Calculated properties

TiLaS₃ (space group Pnma, orthorhombic) | DFT-HSE06 | computed band gap E_g: 1.25 eV
Al₃CoMg₃Si₂ (space group P6̄2m, hexagonal) | DFT-r2SCAN | computed band gap E_g: 0.00 eV
NaMg2AlS4 (space group I-42m) | DFT-r2SCAN | computed band gap E_g: 4.03 eV
NO₂F (space group Cmc2₁, orthorhombic) | DFT-HSE06 | computed band gap E_g: 6.60 eV
testibiopalladite (PdSbTe) | DFT-r2SCAN | computed band gap E_g: 0.00 eV [observed: PdSbTe (cobaltite type): band gap 0 eV (a metal, no gap)]
Mg₂SrAsSb (space group P3m1, trigonal) | evGW0@r²SCAN | computed band gap E_g: 1.89 eV
Pd2Ag3 (space group R-3m) | DFT-r2SCAN | computed band gap E_g: 0.00 eV
Bi₂VZr₃Nb₃ (space group P6̄2m, hexagonal) | DFT-HSE06 | computed band gap E_g: 0.00 eV
InSe₂H (space group Pc, monoclinic) | DFT-HSE06 | computed band gap E_g: 1.50 eV
Mn₂NbP₁₂ (space group C2/c, monoclinic) | DFT-r2SCAN | computed band gap E_g: 0.25 eV
MgGeO₃ (space group Pnma, orthorhombic) | r²SCAN+rVV10 | computed band gap E_g: 3.53 eV [observed: MgGeO3 (Pbca): optical gap 5.68 eV (polycrystal, 295 K, diffuse reflectance)]
inverse spinel SnMg₂O₄ (space group Imma, orthorhombic) | GW (G₀W₀@r²SCAN) | computed band gap E_g: 5.49 eV
Zr₃HfBN₃ (space group Pm3̄m, cubic) | DFT-HSE06 | computed band gap E_g: 0.00 eV
Al₄N₃P (space group P3m1, trigonal) | rev-vdW-DF2 | computed band gap E_g: 0.00 eV
Ca2GeS4 (space group Fddd) | DFT-HSE06 | computed band gap E_g: 3.16 eV
BaLa3Y2ScHfO12 (space group P21) | DFT-HSE06 | computed band gap E_g: 6.01 eV
Bi₂O₂Te₀.₇₅Se₀.₂₅ (space group I4/mmm, tetragonal), randomly mixed alloy | DFT-HSE06 | computed band gap E_g: 0.63 eV
ScTeSe₄ (space group C2/m, monoclinic) | rev-vdW-DF2 | computed band gap E_g: 0.00 eV
PdHf₂H₂ (space group I4/mmm, tetragonal) | DFT-HSE06 | computed band gap E_g: 0.00 eV
B₂ClBr₅ (space group Pm, monoclinic), at 2 GPa | DSH | computed band gap E_g: 6.27 eV
Ba2YNbO6 (space group Fm-3m) | DFT-HSE06 | computed band gap E_g: 4.50 eV [observed: band gap 3.8 eV (powder, diffuse reflectance)]
WO₃ (space group Pbcn, orthorhombic), at 12 GPa | DFT-r2SCAN | computed band gap E_g: 2.10 eV [observed: WO3 (phase not stated) at ambient pressure: band gap 2.8 eV (indirect, approximate)]
pyrite-type PtAs₂ | DFT-HSE06 | computed band gap E_g: 0.62 eV [observed: band gap 0.5 eV]
ScYLa₂O₆ (space group P6̄m2, hexagonal) | revPBE0+SOC | computed band gap E_g: 3.83 eV